* tetragonal protactinium tetrachloride [I41/a]: DFT-HSE06 computed band gap 2.9 eV
* hexagonal silver uranium fluoride Ag2UF6 [P-62m]: DFT-PBEsol volume 14 Å³/atom
* rhombohedral IInLi2O6 [R3]: DFT-r2SCAN nearest neighbours (I–O) 1.87 Å, nearest neighbours (Li–O) 1.95 Å, nearest neighbours (In–O) 2.11 Å
* Sc3CrO6 [R-3]: DFT-HSE06 computed band gap 4.8 eV
* rhombohedral S2TeY4 [R-3m], (10-17) surface plane: the study of a molecule's splitting in DFT (r²SCAN, on a path from the gas that only a learned potential relaxed) (remark: on (10−17)) barrier to splitting gaseous H2 in r2SCAN 0 eV
* silver niobium sulfide Ag3NbS4 [P-43m, #215], holmium-for-silver substitution: r²SCAN+rVV10 with HSE06 band edges (remark: 4f levels left out) transition level above valence band (+1/0) 1.09 eV, transition level below conduction band (+1/0) 1.47 eV
* hexagonal C2SeTeY4 [P-6m2]: DFT-r2SCAN plasma frequency 1.30 eV, rms Fermi velocity 3.63 ×10⁵ m/s, resistivity times mean free path 113 ×10⁻¹⁶ Ω m², lowest plasma frequency 0.69 eV, highest plasma frequency 1.51 eV, resistivity times mean free path along best axis 86.9 ×10⁻¹⁶ Ω m²
* BaCoOS [Cmcm]: DFT-r2SCAN rms displacement along one axis at 298 K (Ba) 0.092 Å, rms displacement along one axis at 298 K (Co) 0.085 Å, rms displacement along one axis at 298 K (O) 0.112 Å, rms displacement along one axis at 298 K (S) 0.091 Å
* NASICON-type Na3O12P3Sc2 [Cc]: DFT-r2SCAN elastic constant (C46) -8.1 GPa
* Cs3LiCr2Cl9 [C2/m]: r²SCAN+U+rVV10 site moments (Cr) 3.13 μB
* Cd0.25Mg0.75S0.9375Se0.0625–Al0.0625Ga0.9375P0.875Sb0.125 heterointerface on Ge(110): HSE06 with spin–orbit coupling hole barrier from the first layer into the second -2.00 eV, computed first layer's gap 3.61 eV, computed second layer's gap 1.63 eV
* ScMn2Si2 [I4/mmm]: DFT-r2SCAN log moment slope with log volume 1.04, hydrostatic bulk modulus 135 GPa
* cubic intermetallic Sc2AgAl [Fm-3m]: DFT-r2SCAN mean Bader charge (Sc) 1.46 e, mean Bader charge (Ag) -1.48 e, mean Bader charge (Al) -1.45 e
* monoclinic intermetallic Mo2Rh4Pt3 [C2/m]: DFT-r2SCAN formation energy -0.2 eV/atom
* Ag5SbS4 [Immm]: DFT-r2SCAN electron density of states mass 1.1 m_e, effective density of conduction states at 300 K 3e+19 per cm³, distance to the next conduction band 0.95 eV, hole mass 0.28 m_e, hole density of states mass 1.4 m_e, effective density of valence states at 300 K 4e+19 per cm³
* tetragonal Fr4HfPo4 [I-42m]: r²SCAN+rVV10 field gradient Vzz (Fr) 9.43 ×10²¹ V/m², field gradient's asymmetry (Fr) 0.07, field gradient Vzz (Hf) -0.65 ×10²¹ V/m², field gradient's asymmetry (Hf) 0.00, quadrupole coupling size (Hf) 53.1 MHz, highest NQR line (Hf) 11.4 MHz
* Ga2CrMoO6 [C2/c], (001) surface, ending in 3 O over Ga, from the bulk band edges: DFT-HSE06 surface electron affinity 2.8 eV
* tetragonal magnesium lead zinc selenide MgPb2ZnSe4 [P-42m]: DFT (LDA) volume 31 Å³/atom
* cubic yttrium sesquicarbide [I-43d]: DFT-r2SCAN permittivity at 633 nm (ε1) -9.3, permittivity at 633 nm (ε2) 9.6
* monolayer MoTe2 on ZrSiSe: r²SCAN+rVV10 unrelaxed work of separation 0.301 J/m², spacing 3.58 Å, work function of the contact 4.88 eV, change of vacuum level on adding the sheet -0.0260 eV
* olivine-type lithium zinc bromide: DFT-r2SCAN volume 25 Å³/atom; vs lab value: volume = 24.79 Å³/atom (diffraction)
* orthorhombic F2STh [Pmmn]: DFT-r2SCAN mean electron effective mass 4.10 m_e
* rhombohedral intermetallic BaSr3In3 [R-3m]: DFT-r2SCAN unscreened plasma energy of free electrons 2.90 eV, lowest plasmon 9.52 eV, plasmonic quality −ε1/ε2 at 633 nm 0.20, sunlight absorbed by an opaque piece 43 %, daylight through a 10 nm film 43 %, width of hyperbolic range 0.00 eV
* w-BN [P63mc], P on N's site: DFT-HSE06 transition level above valence band (+1/0) 0.30 eV, transition level below conduction band (+1/0) 6.23 eV